Fr₄Sb₂Zn [R3̄m, rhombohedral] | r²SCAN+rVV10 | absolute value of the nuclear quadrupole coupling constant of antimony: 132 MHz | highest-frequency Sb NQR line: 39.5 MHz
Mo2SSeTe2 [R3m] | DFT (LDA) | average electron effective mass: 0.59 m₀
amorphous Al–O (40 at.% Al and 60 at.% O), Te substituting for Al (TeAl), mean of the individual site values | DFT-r2SCAN (remark: the same calculation in HSE06 failed its lab check; a learned potential made the glass) | (+2/+3) triple donor level above the valence band: -0.10 eV | (+1/+2) double donor level above the valence band: -0.39 eV | (0/+1) donor level above the valence band: 2.82 eV | (+1/+3) transition level above the valence band: -0.25 eV
LaCo2Ga [R-3m] | r²SCAN + spin-orbit coupling | m_L(Co) with spins along the c direction: 0.058 Bohr magnetons | local orbital moment on Co for spin quantisation along the a axis: 0.078 Bohr magnetons
Tl2FeCl4 [P21] | r²SCAN+U+rVV10 | net spin moment: 0.00 μB per atom
LuPo [Fm3̄m, cubic] | r²SCAN+rVV10 | N_5d(E_F) of Lu in states/(eV·Lu atom): 1.04 | N_4f(E_F) of Lu in states/(eV·Lu atom): 0.001 | N_6p(E_F) of Po in states/(eV·Po atom): 0.067
FeNi₇ [P6̄m2, hexagonal] | DFT-PBEsol | cell volume per atom: 10.5 Å3/atom
TiIrRhIn [I-4m2] | optB88-vdW | lowest optical-branch frequency at the BZ center (negative for an imaginary mode): 128.7 cm^-1
scheelite-type LuVO4 [I41/a] | DFT-PBEsol | cell volume per atom: 11.2 Å3/atom; vs experimental value: LuVO4 (I41/amd): volume = 12.80 Å³/atom (298 K, diffraction)
AuMgP [P3m1, trigonal] | DFT-r2SCAN | average net Bader charge per Mg atom: 1.65 e | average net Bader charge per Au atom: -0.64 e | average net Bader charge per P atom: -1.01 e
CoGaRhS₄ [P4₁22, tetragonal] | DFT-r2SCAN | maximum ρλ over the transport axes: 59.5 ×10⁻¹⁶ Ω m² | spin polarization of the current: 100 %
AuCuIn₂ [P4/mmm, tetragonal], under 10 GPa | DFT-PBEsol | lowest optical-branch frequency at the BZ center (negative for an imaginary mode): 79.39 cm^-1
Mo₂SiV [Ama2, orthorhombic] | DFT-r2SCAN | average net Bader charge per V atom: 0.85 e | average net Bader charge per Mo atom: -0.01 e | average net Bader charge per Si atom: -0.83 e
HgLi₄ [I4/m, tetragonal] | DFT-r2SCAN | plasma frequency: 6.16 eV | root-mean-square Fermi velocity: 8.35 ×10⁵ m/s | electrical resistivity times electron MFP: 11.2 ×10⁻¹⁶ Ω m² | minimum unscreened plasma frequency: 6.05 eV | Drude plasma energy (maximum over directions): 6.38 eV | resistivity scaling figure of merit ρλ for the best axis: 10.4 ×10⁻¹⁶ Ω m²
O₄PtZn₂ [Imma, orthorhombic] | DFT-r2SCAN | Pugh's ductility index (B/G): 3.00 | speed of longitudinal sound waves: 5.45 km s⁻¹ | transverse speed of sound: 2.62 km s⁻¹ | Debye sound velocity v_D: 2.95 km s⁻¹ | Debye temperature θ_D: 392 K | minimal lattice thermal conductivity (k_min): 1.2 W/(m K)
Ga₂ScY [Amm2, orthorhombic] | DFT-HSE06 | cell volume per atom: 22.1 Å3/atom
AsS₃Sc [Pnma, orthorhombic], at 600 kelvin | r²SCAN+rVV10 | cubic anharmonic force as a percentage of the harmonic force at classical thermal displacements: 26 | 100 × τ_4ph⁻¹/τ_total⁻¹ for heat-carrying modes: 12 | percentage of κ_lat carried by phonon coherences: 13
ordered GeSe₀.₅S₀.₅ [Pmc2₁, orthorhombic], free holes | HSE06 + spin-orbit coupling | maximum power factor per unit relaxation time (PF/τ) at 300 K: 11 ×10¹⁰ W/(m K² s) | maximum power factor per unit relaxation time (PF/τ) at 600 K: 33 ×10¹⁰ W/(m K² s) | maximum power factor per unit relaxation time (PF/τ) at 900 K: 55 ×10¹⁰ W/(m K² s)
Cu₂S₃SiTeZn [Cm, monoclinic], Al substituting for Si (AlSi) | r²SCAN with HSE06 band edges | number of unpaired electrons per defect of charge 0: 1 | number of unpaired electrons per defect of charge -1: 0.00
BaCa₂FGaO₄ [I4/mcm, tetragonal], (001) in-plane biaxial strain of -2% | DFT-r2SCAN | strain energy: 8.368 meV per atom | average in-plane normal stress (+ tensile, − compressive): -4.702 GPa
InTiZn₂ [P4/mmm, tetragonal] | DFT-r2SCAN | number of electrons in occupied 3d states per Ti atom: 3.3 | mean energy of the filled titanium 3d states measured from the Fermi level: -1.30 eV | number of electrons in occupied 3d states per Zn atom: 9.9 | mean energy of the filled zinc 3d states measured from the Fermi level: -7.41 eV | number of electrons in occupied 5s states per In atom: 1.4 | mean energy of the filled indium 5s states measured from the Fermi level: -6.20 eV
Rb5PSe4F2 [Amm2] | r²SCAN+rVV10 | distance to the convex hull: 84 meV per atom | cohesive energy E_c: 3.28 eV atom⁻¹ | crystallographic density D_x: 3.43 g/cm3
C₁₆H₁₅NO₄S [P1̄, triclinic] | r²SCAN+rVV10 | V_zz(N): -7.04 ×10²¹ V/m² | η of the EFG at N: 0.43 | absolute value of the nuclear quadrupole coupling constant of nitrogen: 3.48 MHz | highest-frequency N NQR line: 2.99 MHz | V_zz(S): -18.8 ×10²¹ V/m² | η of the EFG at S: 0.29
CaCuS₂TeY [Cmcm, orthorhombic], at 300 kelvin | DFT-r2SCAN | upper cut-off frequency enclosing 50% of the integrated spectral thermal conductivity κ(ω) for 100 nm grains: 53 cm^-1 | upper cut-off frequency enclosing 90% of the integrated spectral thermal conductivity κ(ω) for 100 nm grains: 141 cm^-1